{"compound": "trigonal Sr₃Mg₂Cu₂Sb₄ (strontium magnesium copper antimonide)", "space_group": "No. 164", "system": "positive charge carriers (holes)", "method": "r²SCAN + SOC", "remark": "The undoped crystal's own electrons and holes change the coefficient by 10 μV/K or more up to 10¹⁸ per cm³ at 600 K and up to 10¹⁹ at 900 K, and the second set's often at heavier doping and lower temperature too. Those values hang on the gap, and on giving electrons and holes the same relaxation time. r2SCAN usually makes a gap too narrow. HSE06 gives these bands a gap of 0.60 eV", "maximum power factor divided by relaxation time at 600 K with a Seebeck coefficient magnitude of at least 100 μV/K [×10¹⁰ W/(m K² s)]": 5.9, "maximum power factor divided by relaxation time at 900 K with a Seebeck coefficient magnitude of at least 100 μV/K [×10¹⁰ W/(m K² s)]": 13}
{"compound": "a-As₄₅Se₃₃Te₁₇S₅", "method": "r²SCAN+rVV10", "remark": "a learned potential made the glass", "mass density (ρ) [g/cm3]": 4.612, "modulus of elasticity [GPa]": 15.8, "average atomic coordination": 2.46, "average nearest-neighbor bond length [angstrom]": 2.484, "ΔEf [eV/atom]": 0.0172}
{"compound": "AgAl2O(BO3)2", "space_group": "C2", "method": "r2SCAN", "electron occupation of the 2p subshell per oxygen atom": 5.1, "VBM-referenced center of mass of the occupied O 2p partial DOS [eV]": -2.97}
{"compound": "BaHf(PO4)2", "space_group": "C2/m", "method": "r²SCAN+rVV10", "magnetic moment [μ_B/atom]": 0.00}
{"compound": "monoclinic FeCr₂Se₄ (iron chromium selenide)", "space_group": "No. 12", "method": "r2SCAN", "calculated E_gap [eV]": 0.44}
{"compound": "Sc2FePtC", "space_group": "P4/mmm", "method": "r2SCAN", "ρλ along the worst axis [×10⁻¹⁶ Ω m²]": 15.6}
{"compound": "tetragonal Bi₂IO₄Y", "space_group": "No. 123", "method": "r²SCAN shifted to the HSE06 gap", "n⊥c (λ = 589 nm)": 2.59, "index of refraction along c at a wavelength of 589 nm": 2.48}
{"compound": "α-nickel monosulfide", "space_group": "No. 194", "method": "HSE06", "calculated E_gap [eV]": 2.14, "experiment": "band gap 0.15 eV (hexagonal NiAs-type, low-temperature phase, single crystal, optical reflectivity)"}
{"compound": "trigonal NaAgMoBr₆ (sodium silver molybdenum bromide)", "space_group": "No. 163", "method": "r²SCAN+U+rVV10 shifted to the HSE06 gap", "calculated blueshift of the absorption onset from the bandgap [eV]": 0.26, "direct absorption onset at α = 10 μm⁻¹ [eV]": 1.58, "α_direct at λ = 589 nm [per μm]": 6.8, "limiting efficiency of a 0.5-micrometre-thick solar cell based on the direct absorption spectrum [%]": 24.2}
{"compound": "orthorhombic Ga₂SeTe₂", "space_group": "No. 44", "system": "under uniaxial strain of +0.75% in the [100] direction", "method": "M06", "calculated smallest direct gap [eV]": 2.550, "experiment": "unstrained Ga2SeTe2 (defect zincblende, vacancies without long-range order, F-43m): band gap 1.27 eV (optical transmission and reflectance)"}
{"compound": "tetragonal MgGaN (magnesium gallium nitride)", "space_group": "No. 129", "system": "(100)-oriented surface, outermost layer MgGaN, subsurface MgGaN", "method": "r2SCAN", "specific surface energy [J/m²]": 1.41}
{"compound": "orthorhombic Ca-Rh-Pd-Al compound CaRhPdAl₅", "space_group": "No. 44", "method": "r2SCAN", "color coordinate L*": 80, "a* value": 2, "CIELAB b*": 4, "CIELAB chroma C*": 5}